Computed values

1. BaSnO2 [P21/c]: r2SCAN shifted to the HSE06 gap refractive index at 589 nm (along a) 2.31, refractive index at 589 nm (along b) 2.40, refractive index at 589 nm (along c) 2.59
2. FeGe(BO3)2 [P-1], at 300 K: r2SCAN+U cubic forces at classical thermal displacements percent of harmonic 12, four phonon percent of heat carrying phonons scattering 4, tunnelling percent of conductivity 2
3. EuSn2I6 [R-3m]: r2SCAN+rVV10 hole mass (in the ab plane) 10 m_e
4. K2FeF4 [I4/mmm]: r2SCAN+U calculated least direct gap 3.06 eV
5. NiIr2Te4 [Fd-3m]: r2SCAN meta-GGA electrons per atom (filled shells, Ir 5d) 8.0, band centre from the Fermi level (filled shells, Ir 5d) -3.03 eV, electrons per atom (filled shells, Ni 3d) 9.0, band centre from the Fermi level (filled shells, Ni 3d) -1.70 eV, electrons per atom (filled shells, Te 5s) 1.8, band centre from the Fermi level (filled shells, Te 5s) -12.21 eV
6. ZrVBi [I4/mmm]: HSE06 hybrid DFT density of states within about 0.2 eV of the Fermi level 0.239 states/eV per atom, spin polarisation near the Fermi level -9.01 %, largest spin moment on one atom 1.022 μB
7. SrV10O15 [Cmce]: r2SCAN+U energy of formation -2.5 eV per atom
8. Mn5Ga [Cmmm]: r2SCAN meta-GGA volume 15 Å³ per atom
9. MgZn2WN4 [I-42m], at 600 K: r2SCAN meta-GGA median free path (heat carriers) 92 nm, median speed (heat carriers) 3.2 km/s, median lifetime (heat carriers) 26 ps
10. AgNiBr6 [P-1]: r2SCAN+U+rVV10 nearest neighbours (Ni–Br) 2.50 Å, nearest neighbours (Ag–Br) 2.51 Å, nearest neighbours (Br–Br) 2.53 Å
11. SrCaMn(PO4)2 [P-1]: r2SCAN+U gap slope with pressure 19.6 meV/GPa, calculated gap slope with log volume -1.52 eV, calculated least direct gap slope with log volume -1.52 eV, log moment slope with log volume 0.04, hydrostatic bulk modulus 77.4 GPa
12. amorphous Si0.7Ca0.3O1.7: r2SCAN+rVV10 (remark: a learned potential made the glass; this method failed its lab check; its conductivities tend to be low) Allen-Feldman thermal conductivity at 300 K 0.800 W/(m K), thermal diffusivity at 300 K 0.426 mm²/s
13. ZrTa2N4 [Cmcm]: r2SCAN meta-GGA width of the hyperbolic range of photon energy 0.00 eV, chroma C* 14, lightness L* 62, redness a* 3, yellowness b* 14, least plasma energy over polarisations 2.55 eV
14. In0.5625Ga0.4375As/In0.125Al0.6875Ga0.1875As0.6875Sb0.3125 on InP(001): HSE06 + SOC electron barrier from the first layer into the second 0.951 eV, hole barrier from the first layer into the second 0.0247 eV, calculated first layer's gap 0.601 eV, calculated second layer's gap 1.58 eV
15. NbRh3 [Pm-3m]: r2SCAN meta-GGA cohesive energy 6.24 eV per atom
16. Im-3m Nb(100) on top of Pnma Sr3SiO(010): r2SCAN+rVV10 (remark: this method failed a lab check: work of separation) work of separation 1.44 J/m²
17. AuSnBi2 [P4/nmm]: r2SCAN+rVV10 energy of formation 0.0 eV per atom
18. NaNiCl4 [P-1]: r2SCAN+U+rVV10 volume 22 Å³ per atom
19. SrMg2As2 [I4/mmm]: HSE06 hybrid DFT volume 24 Å³ per atom
20. hcp Cu [P63/mmc]: EAM (force field) volume 12 Å³ per atom [expt.: Cu (Fm-3m): volume 11.60 Å³/atom (diffraction)]
21. RhPtIn2 [P4/mmm]: r2SCAN meta-GGA states at the Fermi level 0.34 per eV per atom
22. BaCaMgAu2 [I-4m2]: r2SCAN meta-GGA quadrupole coupling size (Ca) 1.65 MHz, highest NQR line (Ca) 0.353 MHz, field gradient Vzz (Mg) -0.39 ×10²¹ V/m², field gradient's asymmetry (Mg) 0.00, quadrupole coupling size (Mg) 1.90 MHz, highest NQR line (Mg) 0.570 MHz
23. Ga7Al24RuN32 [Cm]: r2SCAN meta-GGA density 4.09 g/cm³, energy above competing phases 63 meV/atom, cohesive energy 5.45 eV/atom
24. amorphous B0.61Si0.28Zr0.11O1.7: r2SCAN+rVV10 (remark: a learned potential made the glass) electronic dielectric constant 2.38, static dielectric constant 4.70